| Compound | Symmetry | Case | observed | Method | Remark | net magnetic moment μ [μB/atom] |
|---|---|---|---|---|---|---|
| CuO7Rb4Si2 | P-1 | - | - | r2SCAN+U | - | 0.00 |
| Co2GeTi | P6_3/mmc | - | Co2GeTi (L2_1 Heusler, Fm-3m): saturation moment per atom 0.485 μB (5 K, SQUID magnetometry) | DFT (r2SCAN) | - | 0.00 |
| Hf3O32PtTi12 | C2 | - | - | hybrid DFT (HSE06) | - | 0.00 |
| MgMoF6 | R-3 | - | - | r2SCAN+U | - | 0.25 |
| AlCo2Si | Fm-3m | - | - | DFT (r2SCAN) | - | 0.31 |
| CeGdSi2I2 | P3m1 | - | - | r2SCAN+rVV10 | - | 0.00 |
| Hf4V2C3S3 | C2/c | - | - | DFT (r2SCAN) | - | 0.00 |
| B2FeMn | Amm2 | (001) in-plane biaxial strain of +4.5% | unstrained B2FeMn (alloy, Pnma): saturation moment per atom 0.6816 μB (magnetometry) | DFT (r2SCAN) | - | 1.15 |
| MgO2V | R-3m | - | - | r2SCAN+U | - | 0.00 |
| Br8CsH2Pu | P-1 | - | - | r2SCAN+rVV10 | - | 0.00 |
| WSeS | P-3m1 | - | - | r2SCAN+D4 | - | 0.00 |
| AgAuCoIn2 | P3m1 | - | - | HISS | doubtful: the cell isn't fully relaxed | 0.44 |
| CdMnOS | Pmmn | 90° magnetic spiral | - | DFT-LDA | - | 0.00 |
| CaScZnGaAs2O2 | R3m | - | - | DFT (r2SCAN) | - | 0.00 |
| zircon-type ZrSiO4 | - | - | - | hybrid DFT (HSE06) | - | 0.00 |
| Co2FeGa2Ir2Mn | P-4m2 | - | - | BEEF-vdW | - | 1.14 |